First-principles data

r2SCAN+rVV10 predicts that ordered SrSe0.75S0.25 (space group P2/c) has a shear modulus of 32.1 GPa, a Young's modulus of 78.8 GPa, a Poisson ratio of 0.23, a density of 4.35 g/cm³, a hydrostatic bulk modulus of 48.5 GPa and a universal anisotropy index of 0.65. r2SCAN+rVV10 predicts that Bi3S4Cl (space group C2/m) has a field gradient Vzz (Cl) of -8.11 ×10²¹ V/m², a field gradient's asymmetry (Cl) of 0.56, a quadrupole coupling size (Cl) of 16.0 MHz and a highest NQR line (Cl) of 8.41 MHz. LDA gives CaSnF6 (space group P312) (at 8 GPa) a lowest optical phonon at the zone centre (negative if imaginary) of 38.46 cm⁻¹, a mean electronic relative permittivity of 2.376, a long-wavelength refractive index (mean over directions) of 1.541 and a birefringence (extraordinary less ordinary index) of 0.026. rev-vdW-DF2 predicts that a thin (110)-oriented layer of Ca5Zn4Ge (approximately 10 Å thick, indexed in the ordered unit cell, with Li on the outermost Ca sites) has a density of states within about 0.2 eV of the Fermi level of 0.488 states/eV per atom. r2SCAN+rVV10 gives Y5Al2Sb2 (space group Cmce) a magnetisation of 0.042 T and a spin polarisation at Fermi level of 40 %. HSE06 predicts that PtTi6N4 (space group Cmcm) has a calculated band gap with spin-orbit coupling of 0.00 eV. HSE06@PBE gives scheelite-type PbMoO4 a calculated band gap of 3.81 eV. PET-OMAD-S+D3(BJ) (machine-learned potential) gives PbHfO3 (space group R3c) a volume of 13.6 Å³ per atom. As measured, PbHfO3 (Pbam) has a volume of 13.97 Å³/atom (diffraction). r2SCAN with HSE06 band edges gives oxygen-site nitrogen (NO) in β-BaHf(PO4)2 (Wyckoff position 6i (0.18, 0.82, 0.33)) (remark: The perfect crystal gains by a distortion that a defect or a carrier set off in another calculation, so it is probably unstable at 0 K, and these numbers are for the undistorted form) a transition level above valence band (+1/0) of 1.45 eV, a transition level below conduction band (+1/0) of 4.81 eV, a transition level above valence band (0/-1) of 2.49 eV and a transition level below conduction band (0/-1) of 3.77 eV. r2SCAN with HSE06 band edges gives a tin-site vacancy (VSn) in In2SnO5 (space group Cmcm) a zero phonon line (hole capture at charge -1) of 1.49 eV, a relaxation energy (hole capture at charge -1) of 0.60 eV, a classical barrier to nonradiative capture (hole capture at charge -1) of 0.33 eV and an emission peak if radiative (hole capture at charge -1) of 0.89 eV. r2SCAN+rVV10 gives C16H22N2 (space group P-1) a shear modulus of 5.3 GPa, a Young's modulus of 14.0 GPa, a Poisson ratio of 0.32, a density of 1.26 g/cm³, a hydrostatic bulk modulus of 12.4 GPa and a universal anisotropy index of 7.5. r²SCAN predicts that the (100) surface of CaGeSiO5 (space group C2/c) (ending in O over O and CaGeSiO) has a filled surface states above valence top of 0.37 eV, an empty surface states below conduction bottom of 0.67 eV and a tensile surface stress averaged over directions of 2.7 N/m. DD-RSH-CAM predicts that a selenium-site vacancy (VSe) in ordered ZrSe0.5S1.5 (space group C2/m) (remark: further charges may be stable) has a transition level above valence band (+2/+1) of 1.45 eV, a transition level below conduction band (+2/+1) of 0.05 eV, a transition level above valence band (+1/0) of 1.49 eV and a transition level below conduction band (+1/0) of 0.01 eV. r²SCAN gives stillwellite-type PrGeBO5 (space group P31) (600 K) a frequency below which heat is carried (50%) of 61 cm-1 and a frequency below which heat is carried (90%) of 565 cm-1. r²SCAN predicts that Ti2Ni2Cu (space group P4/mbm) has a quadrupole coupling size (Ni) of 21.5 MHz, a highest NQR line (Ni) of 10.9 MHz, a field gradient Vzz (Cu) of 3.95 ×10²¹ V/m², a field gradient's asymmetry (Cu) of 0.00, a quadrupole coupling size (Cu) of 21.0 MHz and a highest NQR line (Cu) of 10.5 MHz. rev-vdW-DF2 gives Ga2AlN2As (space group Pm) a density of states within about 0.4 eV of the Fermi level of 0.080 states/eV per atom. r²SCAN gives Pt2B (space group P63/mmc) a magnetic moment of 0.00 μB per atom. r²SCAN predicts that CuTiO3 (space group P-1) has a magnetic moment of 0.00 μB per atom. r²SCAN gives Pd6AlBi (space group Amm2) a density of 11.45 g/cm³, a mean distance to the nearest neighbour of 2.725 Å, a lattice constant a of 7.892 Å, a lattice constant b of 5.662 Å, a lattice constant c of 17.02 Å and a mean distance from the Bi site to its 12 nearest neighbours of 2.872 Å. r²SCAN gives the (101) surface of Ni2CuZn3 (space group P4/mmm) (ending in NiZn over CuZn) a tensile surface stress averaged over directions of 1.6 N/m. HSE06 gives Ba2AsF7 (space group C2/c) a calculated band gap of 6.98 eV. r2SCAN+U predicts that Fr2LiCeBr6 (space group Fm-3m) has a mean on site force constant (Fr) of 16 N/m, a mean on site force constant (Li) of 14 N/m, a mean on site force constant (Ce) of 136 N/m and a mean on site force constant (Br) of 40 N/m. r2SCAN+U+rVV10 shifted to the HSE06 gap predicts that KSrCoCl5 (space group C2/c) has a refractive index at long wavelengths of 1.61, an electronic permittivity of 2.60, a refractive index at 589 nm of 1.63, a birefringence at long wavelengths of 0.016, a birefringence at 589 nm of 0.017 and a Abbe number of 43. r²SCAN predicts that V3W6Cr2 (space group C2/m) has a plasma frequency of 4.20 eV, a rms Fermi velocity of 4.90 ×10⁵ m/s, a resistivity times mean free path of 15.0 ×10⁻¹⁶ Ω m², a lowest plasma frequency of 3.58 eV, a highest plasma frequency of 4.61 eV and a resistivity times mean free path along best axis of 12.9 ×10⁻¹⁶ Ω m². r²SCAN predicts that ZrFe6Al6 (space group Immm) has a states at the Fermi level per eV per atom of its element (Zr 4d) of 0.62, a states at the Fermi level per eV per atom of its element (Fe 3d) of 0.65 and a states at the Fermi level per eV per atom of its element (Al 3p) of 0.15. r²SCAN gives ScCoGa5 (space group P4/mmm) a mean Bader basin volume (Sc) of 11.0 Å³, a mean Bader basin volume (Co) of 13.6 Å³ and a mean Bader basin volume (Ga) of 17.1 Å³. r²SCAN predicts that SrPdCuGa2 (space group I-4m2) has an interband ε2 (3 eV) of 5.2 and an interband ε2 (5 eV) of 5.7. r²SCAN gives YRh2Sn (space group P4/mmm) a nearest neighbours (Rh–Sn) of 2.88 Å and a nearest neighbours (Y–Rh) of 2.88 Å. r2SCAN+rVV10 predicts that Rb2Nd2PaSe6 (space group C2/m) has a distance to the next valence band of its spin of 1.78 eV and a distance to the valence top of the other spin of 1.78 eV. PBEsol gives LaNi4Ge2 (space group I4/mcm) a lattice constant a of 7.358 Å and a lattice constant c of 7.434 Å. HSE06 predicts that Gd3Os2O10 (space group P-1) has a calculated band gap of 0.19 eV. r²SCAN predicts that La2IrPdSi4 (space group Amm2) has a colour CIELAB (L*) of 74, a colour CIELAB (a*) of 1, a colour CIELAB (b*) of 5 and a colour CIELAB (C*) of 5.